{"compound": "Ni3CoGeSi3", "space_group": "R3", "method": "PBEsol+DMFT", "largest screened d-shell local moment in the paramagnetic phase [Bohr magnetons]": 0.076, "largest instantaneous d-shell magnetic moment [Bohr magnetons]": 1.328, "effective mass enhancement": 1.159}
{"compound": "Cu2CdSiTeS3", "space_group": "Cm", "method": "r2SCAN meta-GGA", "refractive index for light polarized along the b axis": 2.733, "refractive index n for polarisation along θ = 42° from z, φ = 180° from x": 2.771, "refractive index n for polarisation along θ = 48° from z, φ = 0° from x": 2.841}
{"compound": "CdAu3Rb4", "space_group": "Pmm2", "method": "r2SCAN meta-GGA", "average Bader volume per Rb atom [Å3]": 32.6, "average Bader volume per Au atom [Å3]": 44.1, "average Bader volume per Cd atom [Å3]": 43.5}
{"compound": "In2Ag2Se3S", "space_group": "C2", "system": "Pr-on-Ag substitution", "method": "HSE06 hybrid DFT", "remark": "further charges may be stable; 4f levels left out", "(1+/2+) double donor level above the valence band [eV]": 1.11, "(1+/2+) double donor level below the conduction band [eV]": 0.05, "(0/1+) donor level above the valence band [eV]": 1.15, "(0/1+) donor level below the conduction band [eV]": 0.01}
{"compound": "TiBiS2", "space_group": "R-3m", "method": "r2SCAN meta-GGA", "imaginary dielectric function ε2 (interband only) at 3 eV": 6.5, "imaginary dielectric function ε2 (interband only) at 5 eV": 6.7}
{"compound": "RhMo3Ti4", "space_group": "Pmmm", "method": "r2SCAN meta-GGA", "Ti–Rh nearest-neighbor distance [angstrom]": 2.68, "Ti–Mo nearest-neighbor distance [angstrom]": 2.69}
{"compound": "CaZn2Si2O7·H2O", "space_group": "Aea2", "method": "r2SCAN meta-GGA", "effective mass of electrons [m₀]": 0.46}
{"compound": "Hg3CdSe2Te2", "space_group": "R3m", "system": "(11-20) facet, t_film = 4.5 Å", "method": "DFT-LDA", "E_vac − E_CBM [eV]": 4.0}
{"compound": "Zr5CN4", "space_group": "R-3m", "method": "r2SCAN meta-GGA", "rigidity modulus [GPa]": 174, "tensile modulus [GPa]": 425}
{"compound": "SnAu4SiS6", "space_group": "Cm", "method": "GGA-PBEsol", "remark": "doubtful", "effective mass of electrons [m₀]": 0.48}
{"compound": "CaNiS2O8", "space_group": "C2/m", "method": "HSE06 hybrid DFT", "calculated band gap Eg [eV]": 5.6}
{"compound": "Ti7VN8", "space_group": "Fm-3m", "method": "r2SCAN meta-GGA", "free-carrier plasma energy without interband screening [eV]": 4.97, "energy of the lowest-lying plasmon [eV]": 2.79, "photon-energy span of the clear window above the plasmon [eV]": 0.00, "−ε1/ε2 at 633 nm": 1.7, "absorptance averaged over the solar spectrum in the opaque limit [%]": 30, "T_vis of a 10 nm film [%]": 58}
{"compound": "In5Cu2Sr", "space_group": "Immm", "method": "r2SCAN meta-GGA", "free-carrier plasma energy without interband screening [eV]": 4.99, "minimum principal-axis bare plasma energy ħω_p,min [eV]": 4.33, "energy of the lowest-lying plasmon [eV]": 11.46, "−ε1/ε2 at 633 nm": 0.64, "absorptance averaged over the solar spectrum in the opaque limit [%]": 30, "T_vis of a 10 nm film [%]": 16}
{"compound": "SnAu", "space_group": "P21/m", "method": "RPA@r2SCAN", "ΔHf [eV/atom]": -0.1, "observed": "SnAu (P63/mmc): formation enthalpy -30.5 kJ/mol, or -0.158 eV per atom (at 273 K, by metal solution calorimetry)"}
{"compound": "In2PdMg4", "space_group": "Cmmm", "method": "r2SCAN meta-GGA", "Pd 4d partial density of states at the Fermi level per eV per Pd atom": 0.14, "In 5s partial density of states at the Fermi level per eV per In atom": 0.11, "In 5p partial density of states at the Fermi level per eV per In atom": 0.46}
{"compound": "Y7GdO12", "space_group": "I212121", "system": "neutral Y monovacancy, 4a position, fractional coordinates 0.78, 0, 0.25, yttrium-rich environment", "method": "r2SCAN meta-GGA", "formation energy before relaxation [eV]": 15.61, "change in total magnetic moment [Bohr magnetons]": -1}